First-principles data

When RbNbS2 (rubidium niobium sulfide) in R3m is calculated with DFT-HSE06, the calculated bandgap energy is 1.13 eV.
We ran DD-r2SCANH with spin-orbit coupling on Sr2TiO4 in P21/c and found that its calculated bandgap energy is 7.31 eV. Experiment gives Sr2TiO4 (I4/mmm) a band gap of 3.25 eV (powder, photoelectrochemical photocurrent spectrum).
We ran HSE06@PBE on zinc-blende InP in F-43m and found that its calculated bandgap energy is 1.36 eV. When it is measured, the band gap is 1.34 eV (zincblende, 300 K, direct).
When ZnSi4P4Br2 in R-3m is calculated with r2SCAN+rVV10, the calculated bandgap energy is 0.83 eV.
When MgBa2SeO6 in Fm-3m is calculated with DFT-HSE06, the calculated bandgap energy is 2.71 eV.
We ran GW (G0W0 from PBE) on h-boron nitride in P63/mmc (input structure in space group P63/mmc) and found that its calculated bandgap energy is 5.08 eV. Experimentally, BN (P63/mmc) has a band gap of 6.0 eV (hexagonal (α-BN), approximate).
We ran DFT-PBEsol on KTaO3 (potassium metatantalate) in Pm-3m ((001) biaxial strain, ε = +2%) and found that its calculated bandgap energy is 1.96 eV. In experiments on unstrained KTaO3 (perovskite, Pm-3m), the band gap is 3.6 eV.
When WSn4S10 (tungsten tin sulfide) in P-3m1 is calculated with DFT-PBEsol, the calculated bandgap energy is 0.00 eV.
When Rb2Be3C4N8 in C2 is calculated with DFT-HSE06, the calculated bandgap energy is 4.89 eV.
When CaCN2 in R-3m (+0.75% biaxial strain in the (0001) plane) is calculated with DFT-PBE, the calculated bandgap energy is 3.64 eV.
We ran DFT-HSE06 on K2AuI (potassium gold iodide) in Fm-3m and found that its calculated bandgap energy is 2.95 eV.
We ran B3LYP on CuNbO3 (copper niobium oxide) in R-3c (-3% uniaxial strain parallel to [11-20]) and found that its calculated bandgap energy is 1.53 eV. Experiment gives unstrained CuNbO3 (C2/m) a band gap of 2.0 eV (approximate value).
We ran DFT-r2SCAN on NaAl2F7 (sodium aluminum fluoride) in I4/mmm and found that its calculated bandgap energy is 6.35 eV.
When erbium orthoaluminate perovskite is calculated with DFT-HSE06 (remark: 4f levels left out), the calculated bandgap energy is 7.76 eV.
When Pd3In intermetallic in Pm-3m is calculated with DFT-PBEsol, the calculated bandgap energy is 0.00 eV.
When rock-salt potassium fluoride is calculated with HSE06@PBE, the calculated bandgap energy is 8.41 eV. In experiments on it, the band gap is 10.7 eV (rocksalt).
When NiAl in R-3m (on the lattice of AgAl) is calculated with DFT-PBEsol, the calculated bandgap energy is 0.00 eV. Experiment gives unstrained NiAl (CsCl structure, Pm-3m) a band gap of 0 eV (metallic, no gap).
When the (010) surface of RbC2N3 in Pbcm (9.8 Å film) is calculated with HSE06@PBE, the calculated bandgap energy is 5.57 eV.
When CsO (caesium peroxide) in Immm ((001) biaxial strain, ε = -1.2%) is calculated with BLYP+D3, the calculated bandgap energy is 1.88 eV.
We ran G0W0 with spin-orbit coupling on KSbO2 in C2/c and found that its calculated bandgap energy is 3.80 eV.
We ran HSE06+D3 on SrMgS4 (strontium magnesium sulfide) in I422 and found that its calculated bandgap energy is 1.87 eV.
When InSnTe (indium tin telluride) in R-3m is calculated with DFT-HSE06, the calculated bandgap energy is 0.28 eV.
We ran DFT-PBE on SrZn5 intermetallic in P6/mmm (cell parameters taken from LaZn5) and found that its calculated bandgap energy is 0.00 eV.
When Al3La2GeH2 in P1 is calculated with DFT-r2SCAN, the calculated bandgap energy is 0.00 eV.
When antifluorite Rb2Se in Fm-3m is calculated with PBE+D2, the calculated bandgap energy is 1.88 eV.
We ran PBEsol+SOC on MgGeN2 (magnesium germanium nitride) in P3m1 ((0001) biaxial strain, ε = +0.75%) (remark: doubtful: the gap is so narrow that the bands may be crossed or inverted) and found that its calculated bandgap energy is 0.13 eV. In experiments on MgGeN2 (Pna21), the band gap is 4.28 eV (film, optical transmittance).
We ran DFT-PBEsol on KYS2 (potassium yttrium sulfide) in R-3m and found that its calculated bandgap energy is 2.17 eV. In experiments on KYS2 (R-3m), the band gap is 4.01 eV (doped, band edge in photoluminescence excitation).
When Mg2OsH6 in R-3 is calculated with DFT-HSE06, the calculated bandgap energy is 4.68 eV.
When wurtzite beryllium monoxide in P63mc is calculated with HSE06@PBE, the calculated bandgap energy is 9.60 eV. In the lab, it shows a band gap of 10.6 eV (wurtzite).
We ran DFT-r2SCAN on Zr6ZnN in R-3 and found that its calculated bandgap energy is 0.00 eV.
We ran HSE06@PBE on ordered Ge0.375Si0.625 in Amm2 ((100) biaxial strain, ε = +1%) and found that its calculated bandgap energy is 0.86 eV.
We ran DFT-HSE06 on BiRuI (bismuth ruthenium iodide) in P21/m and found that its calculated bandgap energy is 0.09 eV.